DFT results

formula, symmetry, system, theory, remark, calculated band gap Eg [eV], experiment
scheelite LiYF₄, -, single point on the r2SCAN geometry, LC-ωPBE, -, 16.03, "band gap 10.3 eV (scheelite, single crystal)"
triclinic Pd(O₂)F₂, P1̄, -, HSE, -, 2.16, -
LiPaSe3, C2/c, -, r2SCAN+rVV10, -, 1.67, -
cubic BaCe(O₂)₃, Pm3̄, -, HSE, -, 2.38, -
orthorhombic Ca₂Ga₂O₅, Ima2, start: r²SCAN, GW (G₀W₀@r2SCAN), -, 4.79, -
trigonal In₃N₂P, P3m1, "+3% [112̄0] uniaxial strain, lateral dimensions fixed", LDA, -, 0.00, -
monoclinic Zn₃Fe₈GaO₁₆, Pm, -, r2SCAN+U, -, 0.26, -
orthorhombic NaBi(CO₃)₂, Pmc2₁, -, HSE, -, 5.51, -
NiIr2O5, Pmn21, -, r2SCAN+U, -, 0.00, -
tetragonal Al₂BP₂As, I4̄m2, -1% uniaxial deformation along [100], LDA, -, 0.58, -
orthorhombic SO₂, Aea2, -0.8% uniaxial deformation along [100], PBEsol+D3(BJ), -, 2.79, -
spinel CdRh₂O₄, -, -, HSE, -, 2.75, -
beta-TeO₂, Pbca, -0.8% uniaxial deformation along [001], HSE06+D3, -, 3.44, unstrained TeO2 (Pbca): optical gap 3.7 eV (optical absorption)
HfTiCo2B6, C2/m, 2 + 2 superlattice, HISS, -, 0.00, -
monoclinic Ce(CN₂)Br, P2₁/m, -, HSE, -, 4.19, -
tetragonal ZrSiSe₄, I4₁/amd, -, HSE, -, 1.59, -
Rh5Co7, P3m1, -, HSE, -, 0.00, -
trigonal CsRbLiRhBr₆, P3m1, "(112̄0) biaxial strain, ε = +3%", GGA-PBEsol, -, 1.46, -
A15 Nb₃Sn, Pm3̄n, "(110) biaxial strain, ε = -3%", HSE12s, -, 0.00, "unstrained Nb3Sn (A15, Pm-3n): band gap 0 eV (a metal, no gap)"
orthorhombic Ba₂Au₂SnSbGe₄, Amm2, -, HSE03+SOC, -, 0.00, -
CaGd2Te4, C2/m, -, HSE, -, 1.55, -
tetragonal HfNb₃N₂, P4mm, at the lattice parameters of HfW₃N₂, HSE, -, 0.00, -
cubic CuGaC₄N₄, P4̄3m, -0.75% uniaxial deformation along [111], DD-RSH-CAM, "doubtful: differences from other cells or methods may come from unequal k-meshes, smearings or other settings", 7.35, -
Pb5SnS5Se, Pm, -, HSE, -, 0.28, -
Au5Sn, R32, at 20 GPa, HISS, -, 0.00, "Au5Sn (R32) at ambient pressure: band gap 0 eV (a metal, no gap)"
GaBP2, P-4m2, +0.5% uniaxial strain along [001], r²SCAN, -, 0.65, -
cubic RuAgZnSn, F4̄3m, at the lattice parameters of RuRhZnSn, HSEsol, -, 0.00, -
trigonal In₂GaAsSb₂, P3m1, -, r²SCAN, -, 0.00, -
tetragonal BeNH, P4/nmm, -, r2SCAN+rVV10, -, 3.86, -
monoclinic Cd₂NiTeO₆, P2₁/c, -, HSE, -, 2.87, -
cubic K₃NaNb₄O₁₂, Im3̄m, "ε_biax = -3.6% in the (111) plane, all other strains zero", HSE, -, 2.98, -
(110)-oriented tetragonal Mg₃BN₃ surface, P4/mmm, thickness t = 8.7 Å, HSE, -, 1.61, -